{"compound": "tetragonal LiBa2CuN2", "space_group": "#136", "method": "DFT (r2SCAN)", "bulk modulus B [GPa]": 57}
{"compound": "tetragonal BaOs2P2", "space_group": "#139", "method": "DFT (r2SCAN)", "density [g/cm³]": 9.55, "formation energy with respect to competing phases [meV atom⁻¹]": -131, "cohesion energy [eV atom⁻¹]": 5.82, "DOS at the Fermi level [per eV per atom]": 0.34}
{"compound": "Li2ThF6", "space_group": "Fm-3m", "method": "hybrid DFT (HSE06)", "total magnetic moment per atom [μB per atom]": 0.0}
{"compound": "trigonal ordered Ga0.5Al0.5P", "space_group": "#156", "system": "+1% uniaxial strain along [0001]", "method": "GFN1-xTB (tight binding)", "volume [Å³/atom]": 22}
{"compound": "rhombohedral AlCmO3", "space_group": "#167", "system": "compare: elements", "method": "RPBE", "V_RPBE [Å³/atom]": 11.12, "RPBE formation energy [eV atom⁻¹]": -2.907, "largest atomic magnetic moment calculated with the RPBE functional [Bohr magnetons]": 6.38}
{"compound": "hexagonal LuAl2", "space_group": "#191", "method": "r²SCAN+rVV10", "volume [Å³/atom]": 19}
{"compound": "η-MgZn2", "space_group": "#194", "method": "DFT (r2SCAN)", "volume [Å³/atom]": 16, "experiment": "volume 16.23 Å³/atom (diffraction)"}
{"compound": "triclinic NbS2Cl2", "space_group": "#2", "system": "(001) facet", "method": "HSE06, with the vacuum from r²SCAN+rVV10", "E_vac − E_VBM (HSE06) [eV]": 6.17, "surface hybrid-functional (HSE06) electron affinity at the most stable facet [eV]": 3.65}
{"compound": "cubic CaMg3S4", "space_group": "#221", "method": "DFT (PBEsol)", "volume [Å³/atom]": 19}
{"compound": "monoclinic ordered Ta0.25Nb0.75C", "space_group": "#12", "system": "on the lattice of TaNb3N4", "method": "LAK", "calculated Eg [eV]": 0.0}
{"compound": "monoclinic NaN3 (sodium azide)", "space_group": "#8", "method": "DFT (r2SCAN)", "remark": "without LO-TO splitting", "highest optical phonon frequency at Γ [cm⁻¹]": 2202}
{"compound": "cuprite dicopper oxide", "system": "at 20 GPa", "method": "DFT (PBEsol)", "min. optical phonon freq. at Γ (imag. as negative) [cm⁻¹]": 47.59, "Δn (ne − no)": 0.000}
{"compound": "Hf(SeO3)2", "space_group": "P-3", "method": "r²SCAN+rVV10", "density [g/cm³]": 5.34, "formation energy with respect to competing phases [meV atom⁻¹]": 29, "cohesion energy [eV atom⁻¹]": 5.06}
{"compound": "WS2 with 20% MoS2, doped with 10^20.6 cm⁻³ Nb, grown at 1000 °C with anion share 0.8", "method": "HSE06 defect energies with mass action", "log₁₀(p/cm⁻³)": 20.60, "supersaturation of the dopant [eV]": 0.0156}
{"compound": "cubic Ba2CrOsO6", "space_group": "#225", "method": "r²SCAN+U", "density [g/cm³]": 8.00}
{"compound": "rhombohedral Hf2BN", "space_group": "#166", "method": "PET-OMAD, quasi-harmonic to first order (on a structure that the potential relaxed and DFT didn't)", "average linear thermal expansion coefficient at 300 K (machine-learning potential) [×10⁻⁶ K⁻¹]": 6.4, "mean linear thermal expansion coefficient from 300 to 1000 K predicted by a machine-learning potential [×10⁻⁶ K⁻¹]": 7.6, "MLIP-predicted mode-averaged Gruneisen parameter at T = 300 K": 1.47, "linear thermal expansion coefficient along the a axis at 300 K from a machine-learning potential [×10⁻⁶ K⁻¹]": 8.8, "coefficient of thermal expansion in the b direction at 300 K calculated with a machine learning interatomic potential [×10⁻⁶ K⁻¹]": 8.8, "thermal expansion coefficient along the c axis at 300 K from a machine-learned potential [×10⁻⁶ K⁻¹]": 1.5}
{"compound": "triclinic RuMo2Se4", "space_group": "#2", "system": "no spin", "method": "DFT (r2SCAN)", "bulk modulus B [GPa]": 48}
{"compound": "tetragonal Ta5OsB4", "space_group": "#83", "method": "DFT (PBE)", "density [g/cm³]": 15.32, "formation energy with respect to competing phases [meV atom⁻¹]": 70, "cohesion energy [eV atom⁻¹]": 8.05, "DOS at the Fermi level [per eV per atom]": 0.50}
{"compound": "BaO", "space_group": "P63/mmc", "method": "DFT (PBEsol)", "volume [Å³/atom]": 24}
{"compound": "rhombohedral LiYTi2O6", "space_group": "#146", "method": "DFT (r2SCAN)", "calculated Eg [eV]": 4.1}
{"compound": "cubic U4Al13", "space_group": "#229", "method": "DFT (PBE)", "density [g/cm³]": 6.62, "cohesion energy [eV atom⁻¹]": 4.22, "DOS at the Fermi level [per eV per atom]": 0.93}
{"compound": "orthorhombic UTiO5", "space_group": "#57", "method": "HSE06+D3", "E_form [eV atom⁻¹]": -3.0}
{"compound": "triclinic Na2Ca(CO3)2", "space_group": "#1", "method": "DFT (r2SCAN)", "high-frequency dielectric constant": 2.40, "minimum optical vibrational frequency [cm⁻¹]": 80, "maximum zone-center phonon frequency with LO-TO splitting [cm⁻¹]": 1588, "1/ε∞ − 1/ε_0": 0.279}
{"compound": "B1 magnesium sulphide", "method": "PET-OMAD-S+D3(BJ) (machine-learned potential)", "volume [Å³/atom]": 17, "experiment": "volume 17.61 Å³/atom (diffraction)"}